{"compound": "KLaS2", "space_group": "R-3m, rhombohedral", "experiment": "KLaS2 (R-3m): band gap 3.82 eV (doped, band edge in photoluminescence excitation)", "method": "r²SCAN+SOC", "r2SCAN Eg w/ SOC [eV]": 2.95}
{"compound": "Rb4AuOBr", "space_group": "I4mm, tetragonal", "method": "r²SCAN+SOC", "r2SCAN Eg w/ SOC [eV]": 0.66}
{"compound": "RbInIBr", "space_group": "P4/mmm", "method": "r²SCAN+SOC", "r2SCAN Eg w/ SOC [eV]": 1.86}
{"compound": "Ca2SnO2Se2", "space_group": "C2/m, monoclinic", "method": "r²SCAN+SOC", "r2SCAN Eg w/ SOC [eV]": 1.97}
{"compound": "SrSnO3", "space_group": "P4/mbm, tetragonal", "experiment": "SrSnO3 (perovskite, Pnma): optical gap 4.06 eV", "method": "r²SCAN+SOC", "r2SCAN Eg w/ SOC [eV]": 2.41}
{"compound": "Y2O2Te", "space_group": "I4/mmm", "method": "r²SCAN+SOC", "r2SCAN Eg w/ SOC [eV]": 1.43}
{"compound": "C9H9N3O2", "space_group": "P-1", "method": "r²SCAN+SOC", "r2SCAN Eg w/ SOC [eV]": 1.60}
{"compound": "CdZn(SCN)4", "space_group": "I-4, tetragonal", "method": "r²SCAN+SOC", "r2SCAN Eg w/ SOC [eV]": 3.93}
{"compound": "seligmannite PbCuAsS3", "experiment": "band gap 1.33 eV (295 K)", "method": "r²SCAN+SOC", "r2SCAN Eg w/ SOC [eV]": 0.63}
{"compound": "Na2TlYBr6", "space_group": "R3, rhombohedral", "method": "r²SCAN+SOC", "r2SCAN Eg w/ SOC [eV]": 3.89}
{"compound": "PtSO4", "space_group": "C2/c, monoclinic", "method": "r²SCAN+SOC", "r2SCAN Eg w/ SOC [eV]": 2.09}
{"compound": "Cs3Ge2Br4Cl3", "space_group": "Imm2", "method": "r²SCAN+SOC", "r2SCAN Eg w/ SOC [eV]": 1.32}